{"formula": "orthorhombic Co5PaP2", "sg": "#71", "xc": "r2SCAN meta-GGA", "unscreened Drude plasma frequency ħω_p [eV]": 2.29, "unscreened plasma energy (minimum over polarisation directions) [eV]": 2.06, "ħω of the lowest plasmon [eV]": 18.48, "solar absorptance αs (opaque) [%]": 42, "VLT (10 nm film) [%]": 15, "hyperbolic bandwidth [eV]": 0.00}
{"formula": "monoclinic V3SrK2F12", "sg": "#12", "xc": "r²SCAN+U", "E_form [eV per atom]": -3.33}
{"formula": "8H-zinc monosulfide", "sg": "#186", "case": "-2.4% (11-20) biaxial strain", "measured": "unstrained ZnS (8H, P63mc): band gap 3.83 eV", "xc": "HSE06 hybrid DFT", "calculated minimum direct band gap [eV]": 3.366, "strain energy Es [meV per atom]": 10.19, "mean biaxial stress (tension positive) [GPa]": -3.211}
{"formula": "tetragonal ordered SrAg2Sb0.5As1.5", "sg": "#115", "xc": "r2SCAN meta-GGA", "absorptive part ε2 of the interband dielectric function averaged from 800 to 2500 nm": 14}
{"formula": "hexagonal Pb3Zr6C4", "sg": "#187", "xc": "r2SCAN meta-GGA", "net spin moment [Bohr magnetons per atom]": 0.00}
{"formula": "monoclinic SnMnSbO6", "sg": "#15", "xc": "r²SCAN+U", "electron density-of-states effective mass [m_0]": 1.5, "conduction-band effective DOS at 300 K [cm^-3]": 4.7e+19, "energy of the next same-spin conduction band above the lowest conduction band [eV]": 0.51, "energy separation to the opposite-spin conduction band minimum [eV]": 1.97, "mh [m_0]": 2.0, "hole DOS mass mdh [m_0]": 1.6}
{"formula": "silicon–a-Lu0.7Ga0.3O1.09N0.27 interface", "xc": "r²SCAN with hybrid band edges", "remark": "a learned potential made the glass; this method failed its lab check", "electron injection barrier [eV]": 1.00, "hole injection barrier [eV]": 2.075}
{"formula": "tetragonal Cd3CuO4", "sg": "#115", "case": "start: HSE06", "xc": "spin-polarised G0W0@HSE06", "energy of the lowest unoccupied d state relative to the CBM (G0W0 on HSE06) [eV]": 2.58}
{"formula": "a-Sn0.3333O0.6667", "case": "tungsten substituting for tin, site-to-site average", "xc": "HSE06 hybrid DFT", "remark": "this method missed its lab check; a learned potential made the glass", "vertical trap level above the valence band edge for q = +1 → +2 [eV]": 1.30, "unrelaxed charge transition level, energy below E_CBM, +1 → +2 in the +1 geometry [eV]": 0.96}
{"formula": "orthorhombic ordered CrSI0.5Br0.5", "sg": "#25", "xc": "r²SCAN+rVV10 shifted to the HSE06 gap", "long-wavelength refractive index": 2.71, "high-frequency dielectric constant": 7.37, "optical constant n at 589 nm": 3.15, "long-wavelength birefringence": 0.383, "birefringence Δn at 589 nm": 0.737, "direct-transition absorption onset at α = 1 × 10⁴ cm⁻¹ [eV]": 1.58}
{"formula": "tetragonal Mn2SmGe2", "sg": "#139", "xc": "r2SCAN meta-GGA", "resistivity–mean free path product along the worst axis [×10⁻¹⁶ Ω m²]": 39.9}
{"formula": "orthorhombic Al3Fe2Mn", "sg": "#65", "xc": "OFR2", "near-Fermi-level density of states (DOS, window half-width ≈ 0.2 eV) [states/eV per atom]": 0.624, "spin polarization around the Fermi energy [%]": -53.08, "maximum local spin moment [μ_B]": 2.563}
{"formula": "β-trisilicon tetranitride", "case": "+0.5% (0001) biaxial strain", "measured": "unstrained Si3N4 (P63/m): thermal conductivity 30 W/(m K) (ceramic, hot-pressed with sintering aids), thermal conductivity 69 W/(m K) (in the basal plane, 300 K), thermal conductivity 180 W/(m K) (along c, 300 K)", "xc": "DFT (PBEsol)", "lowest zone-center optical phonon frequency (negative if imaginary) [1/cm]": 177.3, "average lattice thermal conductivity at 300 K [W/mK]": 161.2, "in-plane (⊥ c) lattice thermal conductivity at 300 K [W/mK]": 111.9, "lattice thermal conductivity in the c direction at 300 K [W/mK]": 259.9, "lattice thermal conductivity (κxx + κyy + κzz)/3 at 300 K with one isotope per element [W/mK]": 168.4}
{"formula": "cubic PtIrTi6", "sg": "#200", "xc": "r2SCAN meta-GGA", "Curie–Weiss θ [K]": 109}
{"formula": "Sb2Ga2SSe5", "sg": "P-3m1", "xc": "r²SCAN+D3(BJ)", "remark": "doubtful", "c-axis lattice parameter [Å]": 18.82}
{"formula": "tetragonal CuNiHfSi2", "sg": "#119", "case": "(101) face, outermost layer half a layer of Hf, subsurface Ni and, on the other side, outermost layer half a layer of Hf, subsurface Cu", "xc": "r2SCAN meta-GGA", "average surface formation energy [J m-2]": 2.20, "mean tensile surface stress τ (in-plane average) [N/m]": 1.2}
{"formula": "Cr2MoO6", "sg": "P42/mnm", "xc": "r²SCAN+U", "Néel temperature TN [K]": 67, "magnetic transition temperature from mean-field theory (MFT) [K]": 88, "Curie–Weiss θ [K]": 2.4, "spin wave (SW) bandwidth WSW [meV]": 26, "spin-wave velocity along the fastest direction [km s⁻¹]": 4.0}
{"formula": "orthorhombic ordered W0.5Mo0.5S2", "sg": "#35", "case": "nickel substituting for tungsten", "xc": "r²SCAN+rVV10 with HSE06 band edges", "no-phonon line energy for electron trapping by the defect in charge state 0 [eV]": 0.99, "E_rel (e⁻ capture at q = 0) [eV]": 0.06, "free-to-bound emission peak (radiative electron capture, initial q = 0) [eV]": 0.93, "photoluminescence linewidth at 300 K for recombination of a conduction-band electron with the defect in charge state 0 [eV]": 0.13}
{"formula": "Mg6Sn2Si", "sg": "Immm", "xc": "r2SCAN meta-GGA", "conduction-band effective mass [m_0]": 0.25}
{"formula": "tetragonal ordered Ni3Ga0.75Al0.25", "sg": "#123", "xc": "r2SCAN meta-GGA", "orbital-resolved DOS at EF for Ni 3d (eV⁻¹ per Ni atom)": 0.55, "orbital-resolved DOS at EF for Ga 4s (eV⁻¹ per Ga atom)": 0.12, "orbital-resolved DOS at EF for Ga 4p (eV⁻¹ per Ga atom)": 0.14, "orbital-resolved DOS at EF for Al 3p (eV⁻¹ per Al atom)": 0.13}
{"formula": "monoclinic InAsSe3", "sg": "#12", "xc": "r²SCAN+rVV10", "incompressibility [GPa]": 30}
{"formula": "Na2CaZrSe4", "sg": "P2/m", "xc": "r²SCAN+rVV10", "conduction-band effective mass [m_0]": 0.61}
{"formula": "NiAg3In2", "sg": "Pm", "case": "on the lattice of AuAg3In2", "xc": "DFT-LDA", "near-Fermi-level density of states (DOS, window half-width ≈ 0.2 eV) [states/eV per atom]": 0.381}
{"formula": "tetragonal ordered Cd0.5Zn0.5Te", "sg": "#115", "xc": "HSE06 hybrid DFT", "crystal density [g/cm^3]": 5.604, "⟨dNN⟩ [Å]": 2.735, "a-axis lattice constant [Å]": 4.481, "c-axis lattice parameter [Å]": 12.78, "avg. NN distance at the Cd site (4 neighbors) [Å]": 2.822}